InBr (Cmcm): calculated and measured properties

Band gap: measured: 2.13 eV (single crystal, 2 K, wavelength-modulated absorption) | calculated: r2SCAN+D4 0.90 eV; DFT (LDA) 0.63 eV; an optimally tuned hybrid with spin-orbit coupling 1.59 eV; PBE0 2.35 eV; optB88-vdW 1.26 eV; GW (G0W0 from LDA) 1.29 eV; GW (G0W0 from HSE06) 1.89 eV; r2SCAN+rVV10 0.99 eV; DFT-HSE06 1.22 eV; HSEsol 1.23 eV; DFT-r2SCAN 1.27 eV; DFT-PBEsol 0.63 eV; vdW-DF2 1.78 eV; vdW-DF3-opt2 1.02 eV
Melting point: measured: 563 K; 558.35 K; 563.15 K (orthorhombic) | calculated: DFT-r2SCAN 430.6 K
Static dielectric constant: measured: 34.7 | calculated: DFT-PBEsol 41.3; r2SCANh 52.6; DFT (LDA) 40; PBE0 43; HSE06+D3 37.2; r2SCAN0 53.4; DFT-r2SCAN 54.7; DFT-HSE06 44; PBE+D3 36.6; r2SCAN+D3 49; DFT-PBE 46.4; r2SCAN+rVV10 46.2; HSEsol 41.8; r2SCAN+D4 49.9
Volume: measured: 32.67 Å³/atom (diffraction) | calculated: DFT-r2SCAN 32.54 Å³/atom; DFT (LDA) 29.09 Å³/atom; DFT-PBE 34.18 Å³/atom; DFT-HSE06 33.8 Å³/atom; PBE0 33.87 Å³/atom; PET-MAD (a learned potential that was trained on r2SCAN), at its own relaxed structure and not DFT's 32.49 Å³/atom; PET-OMat-S+D3(BJ) (machine-learned potential) 31.38 Å³/atom; revTPSS 31.07 Å³/atom; SevenNet-l3i5 (machine-learned potential) 34.37 Å³/atom; revPBE+D3 31.55 Å³/atom; vdW-DF2 38.27 Å³/atom; TPSSh 32.23 Å³/atom; r2SCAN+U 32.54 Å³/atom; DFT-PBEsol 30.25 Å³/atom
Entropy at 300 K: measured: 113 J/(mol K) (standard entropy, 298 K); 108.7 J/(mol K) (standard entropy, 298 K) | calculated: DFT-PBEsol 112.3 J/(K mol InBr); PET-OMAD-S (machine-learned potential) 114 J/(K mol InBr)
Heat capacity at 300 K: measured: 51 J/(mol K) (heat capacity, 298 K) | calculated: DFT-PBEsol 53.28 J/(K mol InBr); PET-OMAD-S (machine-learned potential) 53.7 J/(K mol InBr)
Density: measured: 4.96 g/cm³ (orthorhombic, 298 K) | calculated: DFT-HSE06 4.776 g/cm³; DFT-r2SCAN 4.97 g/cm³; vdW-DF-cx 5.26 g/cm³; rev-vdW-DF2 5.021 g/cm³; DFT-PBE 4.73 g/cm³; DFT-PBEsol 5.342 g/cm³; r2SCAN+rVV10 5.2 g/cm³; r2SCAN+U 4.97 g/cm³; HSEsol 5.22 g/cm³; HSE06+D3 5.27 g/cm³; optB86b-vdW 5.1 g/cm³
Formation energy: measured: -175.3 kJ/mol, or -0.9084 eV/atom (formation enthalpy, 298.15 K); -41.9 kcal/mol, or -0.908 eV/atom (formation enthalpy, 298 K); -173.8 kJ/mol, or -0.9007 eV/atom (formation enthalpy, 298 K); -173.6 kJ/mol, or -0.8996 eV/atom (formation enthalpy, 298 K) | calculated: r2SCANh -0.784 eV/atom; BEEF-vdW -0.778 eV/atom; PET-OMATPES (a learned potential that was trained on r2SCAN), at its own relaxed structure and not DFT's -0.772 eV/atom; vdW-DF3-opt2 -0.7 eV/atom; DFT-PBEsol -0.733 eV/atom; DFT (LDA) -0.612 eV/atom; DFT-PBE -0.687 eV/atom; DFT-r2SCAN -0.768 eV/atom; PET-MAD-S 1.6 (machine-learned potential) -0.861 eV/atom; PET-OMat (a learned potential that was trained on PBE), at its own relaxed structure and not DFT's -0.697 eV/atom; DFT-HSE06 -0.734 eV/atom; PBE0 -0.744 eV/atom; PBE+D3 -0.667 eV/atom; revTPSS -0.623 eV/atom
Electronic dielectric constant: measured: 6.5 | calculated: r2SCAN+rVV10 with independent particles and HSE06's gap 7.4; PBE+D3 7.86; HSE06+D3 7.31; DFT-PBEsol 8.89; r2SCAN+rVV10 with independent particles and r2SCAN+rVV10's gap, on the r2SCAN+rVV10 structure 7.8; PBE0 5.98; r2SCAN+rVV10 with independent particles and HSE06's gap, on the r2SCAN+rVV10 structure 7.4; r2SCAN+rVV10 shifted to the HSE06 gap 7.4; DFT (LDA) 9.94; DFT-HSE06 6.06; r2SCANh 6.41; HSEsol 7.27; DFT-r2SCAN 7.22; DFT-PBE 6.75
Direct gap: measured: 2.33 eV (smallest direct gap, 2 K, polarised reflection) | calculated: TASK 2.54 eV; HSEsol 1.58 eV; SCAN 1.63 eV; GW (G0W0 from LDA) 1.67 eV; DFT-HSE06 1.68 eV; PBE0 2.61 eV; vdW-DF2 1.78 eV; optB86b-vdW 1.22 eV; r2SCAN+D3 1.50 eV; r2SCAN+D4 1.29 eV; DFT (LDA) 0.92 eV; DFT-PBEsol 0.94 eV; DFT-PBE 1.39 eV; DFT-r2SCAN 1.64 eV